Simulation summary

## SrSbTeO6 (P-31c)
DFT (r2SCAN) results
gap slope with pressure: 7.0 meV/GPa
calculated gap slope with log volume: -0.57 eV
calculated least direct gap slope with log volume: -0.39 eV
log moment slope with log volume: -0.22
hydrostatic bulk modulus: 81.3 GPa

## Tb2Ti2O7 (terbium titanate) (Fd-3m)
DFT (r2SCAN) results
remark: 4f levels left out
gap slope with pressure: 13.3 meV/GPa
calculated gap slope with log volume: -2.76 eV
calculated least direct gap slope with log volume: -2.19 eV
hydrostatic bulk modulus: 207 GPa
experiment: bulk modulus = 199 GPa (high-pressure X-ray diffraction)

## PrCsS2 (R-3m)
r²SCAN+rVV10 results
remark: 4f levels left out
gap slope with pressure: -39.9 meV/GPa
calculated gap slope with log volume: 1.72 eV
calculated least direct gap slope with log volume: 1.87 eV
hydrostatic bulk modulus: 43.2 GPa

## ZnPr2BaS5 (I4/mcm)
DFT (r2SCAN) results
remark: 4f levels left out
gap slope with pressure: -27.7 meV/GPa
calculated gap slope with log volume: 1.82 eV
calculated least direct gap slope with log volume: 1.82 eV
hydrostatic bulk modulus: 65.8 GPa

## Cs2Mn3S4 (Ibam)
r²SCAN+rVV10 results
gap slope with pressure: -57.7 meV/GPa
calculated gap slope with log volume: 1.86 eV
calculated least direct gap slope with log volume: 1.93 eV
log moment slope with log volume: 0.21
hydrostatic bulk modulus: 32.2 GPa

## AgC2O2 (P21/c)
r²SCAN+rVV10 results
gap slope with pressure: -3.4 meV/GPa
calculated gap slope with log volume: 0.14 eV
calculated least direct gap slope with log volume: -3.12 eV
hydrostatic bulk modulus: 41.5 GPa

## Au3O8C2 (P21/c)
DFT (r2SCAN) results
gap slope with pressure: 12.8 meV/GPa
calculated gap slope with log volume: -0.60 eV
calculated least direct gap slope with log volume: -0.87 eV
log moment slope with log volume: -1.15
hydrostatic bulk modulus: 46.6 GPa

## C4H6MnO6 (P212121)
r²SCAN+U+rVV10 results
gap slope with pressure: -95.0 meV/GPa
calculated gap slope with log volume: 2.93 eV
calculated least direct gap slope with log volume: 3.02 eV
log moment slope with log volume: 0.02
hydrostatic bulk modulus: 30.8 GPa

## TiLa4O4Se4 (C2/m)
DFT (r2SCAN) results
gap slope with pressure: 1.5 meV/GPa
calculated gap slope with log volume: -0.10 eV
calculated least direct gap slope with log volume: -0.17 eV
hydrostatic bulk modulus: 68.2 GPa

## Sr2ScF7 (P21/c)
DFT (r2SCAN) results
gap slope with pressure: 14.3 meV/GPa
calculated gap slope with log volume: -1.09 eV
calculated least direct gap slope with log volume: -1.14 eV
hydrostatic bulk modulus: 76.0 GPa

## In5TlS6 (P21/m)
r²SCAN+rVV10 results
gap slope with pressure: -79.0 meV/GPa
calculated gap slope with log volume: 3.17 eV
calculated least direct gap slope with log volume: 3.25 eV
hydrostatic bulk modulus: 40.1 GPa

## SnSeS (P63mc)
r²SCAN+rVV10 results
gap slope with pressure: -66.2 meV/GPa
calculated gap slope with log volume: 1.68 eV
calculated least direct gap slope with log volume: 1.89 eV
hydrostatic bulk modulus: 25.3 GPa

## TbNiSO7H3 (Pnma)
r²SCAN+U results
remark: 4f levels left out; 4f moments left out
gap slope with pressure: -26.3 meV/GPa
calculated gap slope with log volume: 2.17 eV
calculated least direct gap slope with log volume: 2.12 eV
log moment slope with log volume: 0.01
hydrostatic bulk modulus: 82.6 GPa

## C5H9LuN2O8 (C2221)
r²SCAN+rVV10 results
gap slope with pressure: -27.1 meV/GPa
calculated gap slope with log volume: 1.26 eV
calculated least direct gap slope with log volume: 1.06 eV
hydrostatic bulk modulus: 46.5 GPa

## GaCsHP3O10 (P2/c)
DFT (r2SCAN) results
gap slope with pressure: 88.7 meV/GPa
calculated gap slope with log volume: -4.15 eV
calculated least direct gap slope with log volume: -4.15 eV
hydrostatic bulk modulus: 46.8 GPa

## CoAgF6 (P-1)
r²SCAN+U+rVV10 results
gap slope with pressure: -17.7 meV/GPa
calculated gap slope with log volume: 0.63 eV
calculated least direct gap slope with log volume: 0.63 eV
log moment slope with log volume: -0.01
hydrostatic bulk modulus: 35.5 GPa

## Ba4CaMo3O12 (Immm)
r²SCAN+U results
gap slope with pressure: -17.4 meV/GPa
calculated gap slope with log volume: 2.52 eV
log moment slope with log volume: 0.53
hydrostatic bulk modulus: 145 GPa

## CuNi3O4 (Cmmm)
r²SCAN+U results
gap slope with pressure: -22.8 meV/GPa
calculated gap slope with log volume: 4.31 eV
calculated least direct gap slope with log volume: 3.56 eV
log moment slope with log volume: 0.16
hydrostatic bulk modulus: 189 GPa

## C12H9Cl2N5OZn2 (C2/c)
r²SCAN+rVV10 results
gap slope with pressure: -79.7 meV/GPa
calculated gap slope with log volume: 1.29 eV
calculated least direct gap slope with log volume: 1.33 eV
hydrostatic bulk modulus: 16.2 GPa

## Rb2AlF5 (P4/mmm)
DFT (r2SCAN) results
gap slope with pressure: 146 meV/GPa
calculated gap slope with log volume: -4.07 eV
calculated least direct gap slope with log volume: -4.10 eV
hydrostatic bulk modulus: 27.9 GPa

## WO(P2O7) (C2/m)
r²SCAN+rVV10 results
gap slope with pressure: 22.2 meV/GPa
calculated gap slope with log volume: -0.64 eV
calculated least direct gap slope with log volume: -0.43 eV
hydrostatic bulk modulus: 28.9 GPa

## Sc5AgS8 (F-43m)
DFT (r2SCAN) results
gap slope with pressure: -25.8 meV/GPa
calculated gap slope with log volume: 1.96 eV
calculated least direct gap slope with log volume: 1.96 eV
hydrostatic bulk modulus: 76.1 GPa

## BiLa2O5 (C2)
DFT (r2SCAN) results
gap slope with pressure: 22.6 meV/GPa
calculated gap slope with log volume: -2.07 eV
calculated least direct gap slope with log volume: -3.10 eV
hydrostatic bulk modulus: 91.6 GPa

## Fe3O2F2 (Pmma)
r²SCAN+U results
gap slope with pressure: -6.7 meV/GPa
calculated gap slope with log volume: 0.78 eV
calculated least direct gap slope with log volume: -0.32 eV
log moment slope with log volume: 0.10
hydrostatic bulk modulus: 116 GPa

## Ba3CoRu2O9 (P-3m1)
r²SCAN+U results
gap slope with pressure: -4.0 meV/GPa
calculated gap slope with log volume: 0.60 eV
calculated least direct gap slope with log volume: 0.60 eV
log moment slope with log volume: 0.24
hydrostatic bulk modulus: 149 GPa

## Co4Y2Ba6O15 (P2/c)
r²SCAN+U results
gap slope with pressure: 4.2 meV/GPa
calculated gap slope with log volume: -0.38 eV
calculated least direct gap slope with log volume: -0.65 eV
log moment slope with log volume: 0.11
hydrostatic bulk modulus: 91.8 GPa

## rosenhahnite (Ca3Si3O10H2)
DFT (r2SCAN) results
gap slope with pressure: 43.8 meV/GPa
calculated gap slope with log volume: -3.50 eV
calculated least direct gap slope with log volume: -2.99 eV
hydrostatic bulk modulus: 79.8 GPa

## CaB12H12 (calcium closo-dodecaborate) (C2/c)
DFT (r2SCAN) results
gap slope with pressure: 115 meV/GPa
calculated gap slope with log volume: -2.47 eV
calculated least direct gap slope with log volume: -2.59 eV
hydrostatic bulk modulus: 21.4 GPa

## CuZn2P2O8 (P-1)
DFT (r2SCAN) results
gap slope with pressure: 15.8 meV/GPa
calculated gap slope with log volume: -1.45 eV
calculated least direct gap slope with log volume: -1.33 eV
log moment slope with log volume: 0.02
hydrostatic bulk modulus: 91.8 GPa

## RhAsTe (P213)
DFT (r2SCAN) results
gap slope with pressure: 5.7 meV/GPa
calculated gap slope with log volume: -0.73 eV
calculated least direct gap slope with log volume: -0.75 eV
hydrostatic bulk modulus: 129 GPa

## C16H8S4Se4 (P-1)
r²SCAN+rVV10 results
gap slope with pressure: -112 meV/GPa
calculated gap slope with log volume: 1.15 eV
calculated least direct gap slope with log volume: 0.87 eV
hydrostatic bulk modulus: 10.2 GPa

## moganite (silicon dioxide)
DFT (r2SCAN) results
gap slope with pressure: 134 meV/GPa
calculated gap slope with log volume: -3.36 eV
calculated least direct gap slope with log volume: -2.03 eV
hydrostatic bulk modulus: 25.0 GPa
experiment: SiO2 (amorphous, fused silica): bulk modulus = 37 GPa (298 K, adiabatic)